DFT results

C12H10Br2 (C2/c) by r2SCAN+rVV10 -> volume 10.4 Å³ per atom [measured: volume 10.94 Å³/atom (133 K, diffraction)]
ZrNb2Si (Cmcm) by r2SCAN -> quadrupole coupling size (Nb) 35.8 MHz, highest NQR line (Nb) 5.70 MHz, field gradient Vzz (Si) -0.91 ×10²¹ V/m², field gradient's asymmetry (Si) 0.20
Li2SnMg2Te4 (C2/m) by r2SCAN -> volume 31.5 Å³ per atom
Y2SiO4Se (Pbcm) by HSE06 -> formation energy -3.17 eV per atom
CaCu5-type LaCu5 (P6/mmm) by r2SCAN (remark: without LO-TO splitting) -> highest zone-center phonon frequency 241 cm⁻¹
Ba2CdZnO2S2 (P3m1) by LDA+U -> volume 21.1 Å³ per atom
RbKMnF6 (F-43m) by r2SCAN+U -> energy above hull 7 meV/atom, density 3.39 g/cm³
Rb2PbZr3O8 (R3m) by r2SCAN -> formation energy -2.88 eV per atom